Task: estimate the HSE06 result for CaPbBr4 [P2_12_12, #18].
Answer: computed bandgap 4.21 eV

Q: What does HSE06 give for Si2O3(SO4) [C2221]?
A: The computed bandgap is 7.50 eV.

Task: estimate the r²SCAN+rVV10 result for NbWO3Cl4 [Cm, #8].
Answer: computed bandgap 0.00 eV

Q: What does r2SCAN give for TiMo2B6 [R-3m]?
A: The computed bandgap is 0.00 eV.

Q: What does r2SCAN give for CuGe2N3 [Cmc2_1, #36]?
A: The computed bandgap is 0.24 eV.

Task: estimate the DD-r²SCANH with spin-orbit coupling result for KAgO [I4/mmm, #139].
Answer: computed bandgap 3.89 eV

Task: estimate the SCAN result for Heusler ZrNi2Al (on the lattice of ZrNi2Ga).
Answer: computed bandgap 0.00 eV
Experiment gives unstrained ZrNi2Al (Heusler, Fm-3m) a band gap of 0 eV (a metal, no gap).

Task: estimate the LDA result for YAlN2 [P3m1].
Answer: computed bandgap 1.80 eV

Task: estimate the PBE result for Sr2YNbO6 (strontium yttrium niobate) [P2_1/c, #14].
Answer: computed bandgap 3.35 eV
As measured, it has a band gap of 3.9 eV (powder, diffuse reflectance).

Task: estimate the LDA result for a sheet of HfZr2TiS8.
Answer: computed bandgap 0.73 eV

Q: What does DD-r²SCANH with spin-orbit coupling give for BaAl2O4 [P212121]?
A: The computed bandgap is 7.59 eV.
In experiments on BaAl2O4 (P63), the optical gap is 6.5 eV (roughly, at 10 K, by ultraviolet excitation spectroscopy, on a powder).

Q: What does HSE06 give for tychite (Na6Mg2(CO3)4(SO4))?
A: The computed bandgap is 6.58 eV.